AsCCrLi$_{2}$O$_{7}$ [P2$_{1}$/m] by r2SCAN+U => electron density of states mass 2.5 m_e, effective density of conduction states at 300 K 9.8e+19 per cm³, distance to the next conduction band of its spin 0.07 eV, hole mass 6.4 m_e, hole density of states mass 10 m_e, effective density of valence states at 300 K 8.1e+20 per cm³
(101)-oriented CrFMoO$_{4}$ surface [P4/nmm], terminated by a half-occupied layer of Cr$_{2}$O$_{4}$ over Mo by r2SCAN+U => surface energy 0.77 J/m2
F$_{10}$NbSb [P$\bar{1}$] by r2SCAN+rVV10 => rms displacement at 298 K (F, a) 0.164 Å, rms displacement at 298 K (F, b) 0.173 Å, rms displacement at 298 K (F, c) 0.178 Å
Al$_{3}$AsN$_{2}$ [P6$_{3}$mc] by HSE06 hybrid DFT => density of states within about 0.4 eV of the Fermi level 0.064 states/eV per atom
Ge$_{3}$Sc$_{5}$ [P6$_{3}$/mcm] by r2SCAN meta-GGA => rms displacement at 298 K (Sc, c) 0.083 Å, rms displacement at 298 K (Sc, perpendicular to c) 0.078 Å, rms displacement at 298 K (Ge, c) 0.093 Å, rms displacement at 298 K (Ge, perpendicular to c) 0.069 Å
AgAu$_{4}$Pd$_{3}$ [C2/m] by r2SCAN meta-GGA => field gradient Vzz (Ag) 2.01 ×10²¹ V/m², field gradient's asymmetry (Ag) 0.06
O$_{2}$SbTl [C2/c] by r2SCAN+rVV10 => electron mass (at 9° from the normal to the bc plane) 0.26 m_e, electron mass (at 9° from c) 0.47 m_e, electron mass (along b) 0.50 m_e
Ag$_{6}$Ga$_{2}$Mg [C2/m] by r2SCAN meta-GGA => mean Bader charge (Mg) 1.58 e, mean Bader charge (Ag) -0.27 e, mean Bader charge (Ga) 0.01 e
clinopyroxene MgGeO3 [C2/c] by HSE06 hybrid DFT => calculated band gap 4.59 eV; vs expt.: MgGeO3 (Pbca): optical gap = 5.68 eV (polycrystal, 295 K, diffuse reflectance)
Rb2SrCd2Te4 [C2/m] by HSE06 hybrid DFT => calculated band gap 2.16 eV
As$_{2}$CoO$_{6}$ [P$\bar{3}$1m] by r2SCAN meta-GGA (remark: not the ground state) => net magnetic moment 0.33 μB/atom
Ga$_{2}$RuSc$_{5}$ [Pbam] by r2SCAN meta-GGA => resistivity times mean free path along worst axis 28.4 ×10⁻¹⁶ Ω m²
GeN$_{6}$Sr$_{7}$ [Pbcn] by r2SCAN meta-GGA => electron density of states mass 0.31 m_e, effective density of conduction states at 300 K 4.3e+18 per cm³, distance to the next conduction band 0.79 eV, hole mass 7.6 m_e, hole density of states mass 12 m_e, effective density of valence states at 300 K 9.8e+20 per cm³
LiCu3ZnSi2S7 [Cc] by HSE06 hybrid DFT => net magnetic moment 0.00 μB/atom
CoY$_{10}$Zn$_{3}$ [P6$_{3}$/mmc] by r2SCAN meta-GGA => largest spin moment within a sphere 0.32 μB
Ga2TeS2 [Cc] by HSE06 hybrid DFT => calculated band gap 2.71 eV
CaSiZn [P6$_{3}$/mmc] by DFT (PBEsol) => density 3.627 g/cm³, mean distance to the nearest neighbour 2.658 Å, lattice constant a 4.181 Å, lattice constant c 8.078 Å, mean distance from the Ca site to its 12 nearest neighbours 3.147 Å
CaLa$_{2}$Si$_{6}$ [P6/mmm] by r2SCAN meta-GGA => elastic constant (C11) 95.5 GPa, elastic constant (C12) 95.1 GPa, elastic constant (C13) 42.4 GPa, elastic constant (C33) 121 GPa, elastic constant (C44) 57.2 GPa
AgInNi$_{2}$Sb [P3m1] by r2SCAN+rVV10 => volume 16.8 Å³/atom
CoGaMo [I4mm] by r2SCAN meta-GGA => wavelength (dip in reflectance) 460 nm, reflectance (dip in reflectance) 54 %
LaLiTe$_{2}$ [P$\bar{3}$m1] by MGGAC => mean electron effective mass 0.60 m_e
FeMnCeCaO₆ [P2₁, No. 4] by r2SCAN meta-GGA => volume 11.2 Å³/atom
F$_{6}$GaRbSn [P3] by r2SCAN shifted to the HSE06 gap => refractive index at 589 nm (across c) 1.62, refractive index at 589 nm (along c) 1.57
Ni5IrTe12 [C2/m] by r2SCAN+rVV10 => resistivity times mean free path along worst axis 39.6 ×10⁻¹⁶ Ω m²
AsPu [Fm$\bar{3}$m] by r2SCAN+rVV10 => net magnetic moment 0.00 μB/atom; vs expt.: saturation moment per atom = 0.335 μB
Ga$_{3}$I$_{4}$Li [I4/mmm] by r2SCAN+rVV10 => volume 32.7 Å³/atom
CaMg6Zr [P4/mmm] by r2SCAN meta-GGA => elastic constant (C11) 83.2 GPa, elastic constant (C12) 2.9 GPa, elastic constant (C13) 34.6 GPa, elastic constant (C33) 62.4 GPa, elastic constant (C44) 42.8 GPa, elastic constant (C66) 10.6 GPa
TaSnSe2 [P-6m2], -2.25% uniaxial strain along [1-100], other dimensions held by r2SCAN meta-GGA (remark: without LO-TO splitting) => highest zone-center phonon frequency 284 cm-1
Co$_{3}$Ge$_{3}$RhSn$_{3}$Te$_{6}$ [R$\bar{3}$] by strained cells' levels (r2SCAN, without spin-orbit coupling) => electrons' deformation potential 2.3 eV
LiNb$_{3}$O$_{8}$ [Cmcm], N dopant on an O site (N$_{O}$), Wyckoff position 4c at (0, 0.79, 0.25) by r2SCAN with HSE06 band edges => emission width at 300 K (electron capture at charge 0) 0.63 eV
BiCaLaTe [R3m] by r2SCAN with spin–orbit coupling (remark: The undoped crystal's own electrons and holes change the coefficient by 10 μV/K or more up to 10¹⁹ per cm³ at 300 K, up to 10¹⁹ at 600 K and up to 10²⁰ at 900 K, and the second set's often at heavier doping and lower temperature too. Those values, of which some even have their sign reversed, hang on the gap, and on giving electrons and holes the same relaxation time. r2SCAN usually makes a gap too narrow. HSE06 gives these bands a gap of 0.14 eV) => undoped conductivity over relaxation time (300 K) 0.17 ×10¹⁸ per Ω m s, undoped conductivity over relaxation time (600 K) 1.5 ×10¹⁸ per Ω m s, undoped conductivity over relaxation time (900 K) 3.9 ×10¹⁸ per Ω m s
LiHg2BSe4 [I-4], +3% biaxial strain in the (001) plane, other dimensions held by WC => energy relative to the unstrained cell 12.61 meV/atom, mean in-plane stress, positive in tension 2.948 GPa